{"compound": "orthorhombic YZrSi2", "space_group": "Amm2", "method": "r2SCAN", "energy above hull [meV/atom]": 67, "cohesive energy [eV/atom]": 5.66, "states at Fermi level [per eV per atom]": 0.38, "unenhanced Sommerfeld coefficient [mJ/(mol K²)]": 3.60, "density [g/cm³]": 5.02}
{"compound": "rhombohedral Sc8Ge3PSe4", "space_group": "R-3m", "method": "r2SCAN", "energy above hull [meV/atom]": 0.0, "cohesive energy [eV/atom]": 5.12, "states at Fermi level [per eV per atom]": 0.19, "unenhanced Sommerfeld coefficient [mJ/(mol K²)]": 7.0, "density [g/cm³]": 4.67}
{"compound": "orthorhombic YMg4Ga2", "space_group": "Cmmm", "method": "r2SCAN", "energy above hull [meV/atom]": 28, "cohesive energy [eV/atom]": 2.68, "states at Fermi level [per eV per atom]": 0.37, "unenhanced Sommerfeld coefficient [mJ/(mol K²)]": 6.09, "density [g/cm³]": 3.58}
{"compound": "tetragonal YPd7Te2", "space_group": "I4/mmm", "method": "r2SCAN", "energy above hull [meV/atom]": 42, "cohesive energy [eV/atom]": 4.25, "states at Fermi level [per eV per atom]": 0.47, "unenhanced Sommerfeld coefficient [mJ/(mol K²)]": 11.2, "density [g/cm³]": 9.61, "formation energy with spin-orbit coupling [eV/atom]": -0.506}
{"compound": "tetragonal Zr4GaSi", "space_group": "I422", "method": "r2SCAN", "energy above hull [meV/atom]": 2, "cohesive energy [eV/atom]": 5.72, "states at Fermi level [per eV per atom]": 0.73, "unenhanced Sommerfeld coefficient [mJ/(mol K²)]": 10.26, "density [g/cm³]": 6.44}
{"compound": "hexagonal LaMgZn4", "space_group": "P6/mmm", "method": "r2SCAN", "energy above hull [meV/atom]": 0.0, "cohesive energy [eV/atom]": 2.25, "states at Fermi level [per eV per atom]": 0.57, "unenhanced Sommerfeld coefficient [mJ/(mol K²)]": 8.10, "density [g/cm³]": 5.93}
{"compound": "Nb2IrB2", "space_group": "Immm", "method": "r2SCAN", "energy above hull [meV/atom]": 46, "cohesive energy [eV/atom]": 7.23, "states at Fermi level [per eV per atom]": 0.49, "unenhanced Sommerfeld coefficient [mJ/(mol K²)]": 5.85, "density [g/cm³]": 11.02, "formation energy with spin-orbit coupling [eV/atom]": -0.757}
{"compound": "rhombohedral LaCoSi2", "space_group": "R-3m", "method": "r2SCAN", "energy above hull [meV/atom]": 0.0, "cohesive energy [eV/atom]": 5.20, "states at Fermi level [per eV per atom]": 0.42, "unenhanced Sommerfeld coefficient [mJ/(mol K²)]": 4.00, "density [g/cm³]": 5.88}
{"compound": "A15 Nb3Ga", "space_group": "Pm-3n", "method": "r2SCAN", "energy above hull [meV/atom]": 45, "cohesive energy [eV/atom]": 5.77, "states at Fermi level [per eV per atom]": 1.55, "unenhanced Sommerfeld coefficient [mJ/(mol K²)]": 14.56, "density [g/cm³]": 8.41, "lab value": "Sommerfeld coefficient = 46 mJ/(mol K²) (by heat capacity)"}
{"compound": "monoclinic Ni2PdSi2", "space_group": "C2/m", "method": "r2SCAN", "energy above hull [meV/atom]": 97, "cohesive energy [eV/atom]": 5.03, "states at Fermi level [per eV per atom]": 0.28, "unenhanced Sommerfeld coefficient [mJ/(mol K²)]": 3.35, "density [g/cm³]": 7.63}
{"compound": "hexagonal HfZrBiSb", "space_group": "P-6m2", "method": "r2SCAN+rVV10", "energy above hull [meV/atom]": 71, "cohesive energy [eV/atom]": 5.02, "states at Fermi level [per eV per atom]": 0.35, "unenhanced Sommerfeld coefficient [mJ/(mol K²)]": 3.24, "density [g/cm³]": 9.92, "formation energy with spin-orbit coupling [eV/atom]": -0.503}
{"compound": "monoclinic Mg3Pd6Cu", "space_group": "P21/m", "method": "r2SCAN", "energy above hull [meV/atom]": 32, "cohesive energy [eV/atom]": 3.87, "states at Fermi level [per eV per atom]": 0.24, "unenhanced Sommerfeld coefficient [mJ/(mol K²)]": 5.7, "density [g/cm³]": 8.59}
{"compound": "Ba7In2P", "space_group": "C2/c", "method": "r2SCAN", "energy above hull [meV/atom]": 78, "cohesive energy [eV/atom]": 2.76, "states at Fermi level [per eV per atom]": 0.25, "unenhanced Sommerfeld coefficient [mJ/(mol K²)]": 5.8, "density [g/cm³]": 4.56}
{"compound": "monoclinic TiMo2S4", "space_group": "C2/m", "method": "r2SCAN", "energy above hull [meV/atom]": 58, "cohesive energy [eV/atom]": 5.02, "states at Fermi level [per eV per atom]": 0.23, "unenhanced Sommerfeld coefficient [mJ/(mol K²)]": 3.78, "density [g/cm³]": 5.19}
{"compound": "monoclinic BaSr2Au8Sn3", "space_group": "C2/m", "method": "r2SCAN", "energy above hull [meV/atom]": 19, "cohesive energy [eV/atom]": 3.65, "states at Fermi level [per eV per atom]": 0.37, "unenhanced Sommerfeld coefficient [mJ/(mol K²)]": 12.3, "density [g/cm³]": 11.11, "formation energy with spin-orbit coupling [eV/atom]": -0.594}
{"compound": "cubic Ca3InO", "space_group": "Pm-3m", "method": "r2SCAN", "energy above hull [meV/atom]": 0.0, "cohesive energy [eV/atom]": 3.87, "states at Fermi level [per eV per atom]": 0.62, "unenhanced Sommerfeld coefficient [mJ/(mol K²)]": 7.30, "density [g/cm³]": 3.63}